DFT results

PBEsol+DMFT gives orthorhombic Co2Mn3Ni2Pt (Fmm2) a largest local d moment surviving at long times in the paramagnet of 3.182 μB and a largest instantaneous d-shell magnetic moment of 3.426 μB.
r²SCAN predicts that Al8N4AsP3 (Cm) (+2.25% uniaxial strain along [010], other dimensions held) has a strain energy per atom of 5.211 meV atom⁻¹ and an applied uniaxial stress (σ > 0 for tension) of 4.946 GPa.
As measured, unstrained MoGe2 (Pnma) has a volume of 15.65 Å³/atom (diffraction). r²SCAN predicts that MoGe2 (P6222) (+1.5% biaxial strain in the (0001) plane) has a V/N of 15.3 A^3/atom.
r²SCAN predicts that orthorhombic La5MnPb3 (Pbcm) has a La 5d orbital occupancy per atom of 2.2, a normalized first moment of the occupied La 5d projected density of states about EF of -1.41 eV, a La 4f orbital occupancy per atom of 0.1, a normalized first moment of the occupied La 4f projected density of states about EF of -1.01 eV, a Mn 3d orbital occupancy per atom of 5.4 and a normalized first moment of the occupied Mn 3d projected density of states about EF of -3.74 eV.
r2SCAN-L gives orthorhombic As2W (Cmc21) (-1.5% axial strain along [001] at fixed cross-section) a density of states N(E) averaged over approximately EF ± 0.2 eV of 0.198 states/eV per atom.
r2SCAN+rVV10 predicts that rhombohedral As2Ge3Te6 (R-3m) has a modulus of elasticity in shear of 30 GPa and an elastic modulus of 72 GPa.
r²SCAN predicts that monoclinic AsO5Ta (C2) has a formation energy from the elements of -2.21 eV/atom.
r²SCAN gives tetragonal GeNi2SbTi2 (I-42d) a partial DOS of Ti 3d states at EF per eV and Ti atom of 1.02, a partial DOS of Ni 3d states at EF per eV and Ni atom of 0.41, a partial DOS of Ge 4s states at EF per eV and Ge atom of 0.007, a partial DOS of Ge 4p states at EF per eV and Ge atom of 0.16, a partial DOS of Sb 5s states at EF per eV and Sb atom of 0.009 and a partial DOS of Sb 5p states at EF per eV and Sb atom of 0.14.